DFT results

r2SCAN, harmonic gives TaNiGe in Pnma (element: Ge) a ratio of the frequencies just above and just below the lowest phonon gap in r2SCAN (1 for a gapless spectrum) of 1.05, a zero-point vibrational energy (ZPVE) from the r2SCAN meta-GGA of 34.0 meV/atom, a DFT (r2SCAN) vibrational entropy at T = 298 K of 94.8 J/(mol K), a germanium phonon band centre ωav (r2SCAN) of 222 1/cm, a Ge-sublattice mean force constant at the r2SCAN level of 236 N/m and an RMS displacement of Ge along one axis at 0 K (r2SCAN) of 0.0361 angstrom.
a learned potential, quasi-harmonic to first order, at constant pressure, on a structure that the potential relaxed and DFT didn't predicts that Tb2ZnGa3 in P3m1 has a heat capacity at constant pressure at 300 K by a learned potential of 147.0 J/(mol K).
a learned potential, harmonic, on a structure that the potential relaxed and DFT didn't gives Cu2P2SeS in P21 an ω_upper/ω_lower of the lowest phonon gap (MLIP, 1 if none) of 1.06, a vibrational zero-point energy calculated with a machine learning force field of 42.5 meV/atom and a MLIP vibrational entropy S_vib at 298 K of 176.4 J/(mol K).
PBEsol, quasi-harmonic to first order, at constant pressure predicts that MgHfN2 in R-3m has a heat capacity at constant pressure at 300 K by PBEsol of 77.6 J/(mol K).
DFT-PBEsol predicts that B2 TiRe has an average linear thermal expansion coefficient at 300 K of 6.249 ×10⁻⁶ K⁻¹, a Grüneisen coefficient at a temperature of 300 K of 1.768, a Cp (300 K) of 47.24 J/(mol K) and a S at 298.15 K of 59.06 J/(mol K).
a learned potential, harmonic, on a structure that the potential relaxed and DFT didn't predicts that LaRu4Ge4 in P4/mmm (element: Ge) has an ω_upper/ω_lower of the lowest phonon gap (MLIP, 1 if none) of 1, a vibrational zero-point energy calculated with a machine learning force field of 31.7 meV/atom, a MLIP vibrational entropy S_vib at 298 K of 290.7 J/(mol K), a germanium phonon band centre from a machine-learned interatomic potential of 193 1/cm and a one-dimensional root-mean-square displacement of germanium at 298 K (MLIP) of 0.065 angstrom.
DFT-PBEsol predicts that geikielite (MgTiO3) (P = 5 GPa) has a wavenumber of the lowest-lying optical phonon at the Brillouin zone centre (negative if imaginary) of 230.7 1/cm, an average linear thermal expansion coefficient at 300 K of 6.691 ×10⁻⁶ K⁻¹, a Grüneisen coefficient at a temperature of 300 K of 1.293, a Cp (300 K) of 90.80 J/(mol K) and a S at 298.15 K of 71.75 J/(mol K). When MgTiO3 (R-3) at ambient pressure is measured, the linear thermal expansion coefficient is 9.2 10⁻⁶/K (313 to 673 K, commercial dielectric ceramic grade), the heat capacity is 91.19 J/(mol K) (298 K) and the standard entropy is 74.65 J/(mol K) (298.15 K, adiabatic calorimetry).
PBEsol, quasi-harmonic to first order, at constant pressure, with the electrons' part, if any predicts that Hf2SnC MAX phase has a heat capacity at constant pressure at 300 K by PBEsol of 87.6 J/(mol K).